DFT results

tetragonal AgHg2AlS4 (I-42m, No. 121); HSE06 hybrid DFT; calculated max. energy gap near EF: 1.574 eV; calculated gap between the highest occupied and lowest unoccupied levels: 1.574 eV
monoclinic Li3FeO2F2 (P2/c, No. 13); r2SCAN+U shifted to the HSE06 gap; refractive index nb at 589 nm: 1.72; n(589 nm) nearly ⊥ bc: 1.75; refractive index at 9° from [001] at a wavelength of 589 nm: 1.87
monoclinic NO2, P = 4 GPa; rVV10; cell volume per atom: 10.8 Å3/atom [experimental value: NO2 (P21/c) at ambient pressure: volume = 13.54 Å³/atom (228 K, diffraction)]
cubic La3Au3Bi4 (I-43d, No. 220), absolute temperature 300 K; r2SCAN+rVV10; 50% thermal conductivity accumulation frequency: 25 cm-1; 90% thermal conductivity accumulation frequency: 54 cm-1
orthorhombic V6CrAl (Amm2, No. 38); r2SCAN meta-GGA; average Bader volume per V atom: 12.8 Å³; average Bader volume per Cr atom: 14.7 Å³; average Bader volume per Al atom: 14.2 Å³
Sr3InO (C2/m); r2SCAN+rVV10; NN Sr–O separation: 2.37 Å; NN Sr–In separation: 3.45 Å
RbCeMnO4 (Imma); r2SCAN + spin-orbit coupling; magnetic polarization J (spin only): 0.42 T
Hf2Rh2Al (Immm); r2SCAN meta-GGA; Re(ε) at 633 nm: -2.8; imaginary dielectric function ε2(633 nm): 17
cubic Sc2TcAu (Fm-3m, No. 225), spin-orbit: if heavy; the bands' velocities (r2SCAN, with PBEsol's spin-orbit correction); plasma energy ħω_p (r2SCAN): 3.52 eV
ZrTe3(001)/SnS2(0001) interface; r2SCAN+rVV10; shortest film–substrate distance: 3.61 Å; interface dipole barrier: -0.35 eV
Ba2GaNbO6 (Fm-3m), Si on Ga's site, in the growth that favours it most; r2SCAN with HSE06 band edges (remark: further charges may be stable); defect formation energy at mid-gap: 1.17 eV
CrB-type NbB (Cmcm); r2SCAN meta-GGA; density: 7.54 g/cc; cohesive energy (E_coh): 7.14 eV atom⁻¹; electronic DOS g(EF): 0.233 per eV per atom [experimental value: density = 7.57 g/cm³ (δ, orthorhombic, theoretical density)]
La2Pt3NiIn2 (P3m1), (11-20) surface, 4.6 Å film; r2SCAN+rVV10 (remark: doubtful: it includes the strain energy of another functional's geometry); specific surface energy: 1.20 J/m²
AlGaN2(010) [wurtzite (10-10)]/CaZn2P2(10-11) interface; r2SCAN+rVV10; work of separation: 1.17 J/m²; shortest film–substrate distance: 1.96 Å; interface dipole barrier: 0.540 eV
trigonal Co2TeO6 (P-31m, No. 162); r2SCAN+U+rVV10; sliding barrier ΔE_slide: 2.33 meV/Å²
tetragonal MgGa2SiN4 (I-42m, No. 121); r2SCAN meta-GGA; bulk elastic modulus: 194 GPa